Computed values

1. AlB2-type ScB2 (P6/mmm): PET-MAD (a learned potential that was trained on r²SCAN), at its own relaxed structure and not DFT's cell volume per atom 10 Å³ per atom; vs measured: volume = 10.08 Å³/atom (diffraction)
2. CVMo (P-3m1, No. 164), 4/4 superlattice: AM05 density of states within about 0.4 eV of the Fermi energy 0.547 states/eV per atom
3. BeAg2SiSe4 (I-4, No. 82): r2SCAN largest linear electro-optic coefficient 3.35 pm/V, (n³r)_max 60.0 pm/V, maximum electro-optic figure of merit n³r/ε (ε along the field) 6.39 pm/V
4. Mn2CaSrO6 (I-42m, No. 121): r²SCAN+U (remark: has imaginary modes; without LO-TO splitting) top zone-centre optical mode 786 1/cm
5. PdNi5Ti6 (C2/m, No. 12): r2SCAN Ti–Ni nearest-neighbor distance 2.48 angstrom, Ti–Pd nearest-neighbor distance 2.69 angstrom
6. C7H7MgNO6 (C2/c), electrons: HSE06+SOC peak τ-scaled power factor σS²/τ at 300 K 8.5 ×10¹⁰ W/(m K² s), peak τ-scaled power factor σS²/τ at 600 K 13 ×10¹⁰ W/(m K² s), peak τ-scaled power factor σS²/τ at 900 K 14 ×10¹⁰ W/(m K² s)
7. Sr2MnGe2OS6 (P-421m): r²SCAN+SOC magnetocrystalline anisotropy constant 0.041 MJ/m³, magnetocrystalline anisotropy (MCA) 0.072 meV per magnetic atom
8. PbSb2O6 (P-31m), +0.75% uniaxial strain along [1-100]: PBEsol lowest optical-branch frequency at the BZ center (negative for an imaginary mode) 74.78 1/cm, average high-frequency dielectric constant 4.530, directionally averaged long-wavelength refractive index 2.128; vs measured: unstrained PbSb2O6 (P-31m): refractive index = 1.92 (at 589 nm, along c, immersion in Cargille liquids)
9. Zn2Si2AsP3 (C2, No. 5), (100) face, top layer a half layer of P, then ZnSi: r2SCAN surface formation energy 1.2 J/m²
10. hexagonal InN (11-20)/cubic Xe (110) heterojunction: r²SCAN+rVV10 with HSE06 band edges VBO (film − the substrate) 2.50 eV, CBO (film − the substrate) -3.78 eV
11. rhombohedral SrCN2 (01-12)/tetragonal PbTiO3 (100): r²SCAN+rVV10 interface separation energy 1.42 J/m², shortest interatomic distance across the interface 2.11 angstrom, dipole potential step across the interface -0.873 eV
12. RuTi2Hf (P4/mmm, No. 123): r2SCAN interband contribution to ε_2 at 3 eV 19, interband contribution to ε_2 at 5 eV 10
13. Zn3Ga7 (C2/m): r2SCAN reflectivity for light of wavelength 450 nm 87 %, reflectivity for light of wavelength 550 nm 85 %, reflectivity for light of wavelength 633 nm 86 %, reflectivity for light of wavelength 650 nm 86 %
14. CeRb2I6 (P2_1/c, No. 14): r²SCAN+rVV10 centre of gravity of the occupied I 5p states with respect to the top of the valence band -1.01 eV
15. Ti4IrZn (C2/m): r2SCAN titanium 3d density of states at the Fermi energy per eV per titanium atom 0.74, iridium 5d density of states at the Fermi energy per eV per iridium atom 0.27, zinc 3d density of states at the Fermi energy per eV per zinc atom 0.022
16. MgGeO3 (R3c): r2SCAN cell volume per atom 9 Å³ per atom; vs measured: MgGeO3 (C2/c): volume = 10.88 Å³/atom (293 K, diffraction)
17. PaBa3O6 (R-3, No. 148): r2SCAN barium 5d density of states at the Fermi energy per eV per barium atom 0.090, protactinium 6d density of states at the Fermi energy per eV per protactinium atom 0.004, protactinium 5f density of states at the Fermi energy per eV per protactinium atom 0.26, oxygen 2p density of states at the Fermi energy per eV per oxygen atom 0.57
18. film of crystalline YZrN2 on a-Al2O3, with 4.5 interfacial O atoms per nm²: r²SCAN with HSE06 band edges (remark: a learned potential made the glass; doubtful) hole injection barrier 3.966 eV
19. orthorhombic perovskite PrInO3, indium-on-praseodymium antisite defect: r²SCAN with HSE06 band edges (remark: further charges may be stable; 4f levels left out) (0/+) level relative to the valence band maximum 0.43 eV, (0/+) level's depth below the conduction band minimum 3.78 eV, (2-/0) level relative to the valence band maximum 3.61 eV, (2-/0) level's depth below the conduction band minimum 0.59 eV
20. orthorhombic ZrSi2 (001)/hexagonal CaP (10-10): r²SCAN+rVV10 shortest interatomic distance across the interface 2.40 angstrom, dipole potential step across the interface 1.93 eV
21. Ag3MgCa2 (P-3m1, No. 164), Na-on-Ca substitution (Na_Ca) (site 2 of 3), substituted fraction x = 1/12: HSE06 density of states within about 0.4 eV of the Fermi energy 0.432 states/eV per atom
22. AlZn3Pd2 (C2/c, No. 15): r2SCAN maximum ρλ over the transport axes 18.1 ×10⁻¹⁶ Ω m²
23. CsCl-type GaIr, (111) face, top layer Ga, then Ir: r2SCAN E_vac − E_F 4.8 eV
24. CrGa4 (Im-3m), electrons: r²SCAN+SOC (remark: The undoped crystal's own electrons and holes change the coefficient by 10 μV/K or more up to 10²⁰ per cm³ at 300 K, up to 10²⁰ at 600 K and up to 10²⁰ at 900 K, and the second set's often at heavier doping and lower temperature too. Those values, of which some even have their sign reversed, hang on the overlap, and on giving electrons and holes the same relaxation time. HSE06 gives these bands no gap) S (900 K, doping 1e+18 cm⁻³) 23 μV K⁻¹, S (900 K, doping 1e+19 cm⁻³) 22 μV K⁻¹, S (900 K, doping 1e+20 cm⁻³) 11 μV K⁻¹, S (900 K, doping 1e+21 cm⁻³) -49 μV K⁻¹
25. Au2Pt4Si7 (C2/m, No. 12): r2SCAN N(E_F) with SOC 0.17 per eV per atom
26. AuLaO2 (R-3m, No. 166): r2SCAN mean Bader atomic volume of lanthanum 19.5 Å³, mean Bader atomic volume of gold 30.1 Å³, mean Bader atomic volume of oxygen 14.0 Å³
27. Ga2Ca3As4 (C2/c, No. 15): PBEsol lowest optical-branch frequency at the BZ center (negative for an imaginary mode) 65.07 1/cm
28. BiAuCs2 (Cmcm, No. 63): M11 calculated direct band gap 5.055 eV
29. GaAuMg4 (P4/mmm, No. 123): r2SCAN maximum ρλ over the transport axes 14.7 ×10⁻¹⁶ Ω m²
30. film of crystalline Hf3NbN4 on a-Al2O3, with 2 interfacial O atoms per nm²: r2SCAN (remark: a learned potential made the glass) metal work function after separation from the dielectric 4.822 eV, ideal work of separation with unrelaxed surfaces 3.847 J/m²
31. NbInCl6 (C2/m, No. 12): r²SCAN+rVV10 n-type DOS effective mass 8.7 mₑ, 300 K effective density of conduction-band states N_C 6.4e+20 cm⁻³, energy separation between the two lowest conduction bands 0.00 eV, hole effective mass 1.0 mₑ, effective hole mass for density of states calculations 2.7 mₑ, N_V (300 K) 1.1e+20 cm⁻³
32. 4H-SiC/a-Y0.6In0.4O1.5 interface: r²SCAN with hybrid band edges (remark: a learned potential made the glass; this method failed a lab check: barrier for electrons) electron tunneling barrier -1.113 eV